1. FeMo3NNi in P213: r²SCAN magnetisation μ_0M 0.44 T, spin polarisation at the Fermi level -12 %
2. Ca4Se5Sr in C2/m: r2SCAN+rVV10 energy above the hull (EAH) 9 meV atom⁻¹, cohesive energy E_c 4.77 eV per atom, density 4.00 g/cm³
3. rhombohedral Sb(0001)/monoclinic Cu2GeS3(010) interface: r2SCAN+rVV10 (remark: this method failed a lab check: work of separation) separation work 0.43 J/m²
4. TaNb4Au in P2/m: r²SCAN L* (CIELAB colour) 83, redness (a*) 0.00, CIE b* 5, colour coordinate C* (CIELAB) 5
5. perovskite CrO3Pu: r2SCAN+U energy above the hull (EAH) 0.0 meV atom⁻¹, density 9.97 g/cm³, E_form (SOC) -2.987 eV per atom [measured: density = 9.727 g/cm³ (perovskite, from unit-cell volume)]
6. F6In2Zr in C2/m, -2% uniaxial deformation along [100]: r²SCAN calculated VBM–CBM gap 2.91 eV
7. defect stannite zinc indium selenide: r2SCAN+rVV10 electron band mass 0.15 m_0
8. Ba5Bi3O in I4/mcm: r²SCAN calculated minimum direct energy gap 0.38 eV
9. Au2Ca3In3 in P-62m: r²SCAN volume-specific absorption cross-section σ_abs/V of a small sphere in H₂O (400–700 nm) 28 μm²/μm³, volume-specific absorption cross-section σ_abs/V of a small sphere in H₂O (700–1350 nm) 4.2 μm²/μm³
10. KAsBrF3 in P-1: r²SCAN hole effective mass m_h* at 13° from [010] 2.8 m_0, effective mass of holes at 4° to the a-axis 9.9 m_0
11. CCr2N4Ti2Zr in Imm2: PET-OMat-S (machine-learned potential) heat of formation -1.07 eV per atom
12. GaN in P42/mnm: HSE volume 11.9 Å³/atom [measured: GaN (P63mc): volume = 11.52 Å³/atom (diffraction)]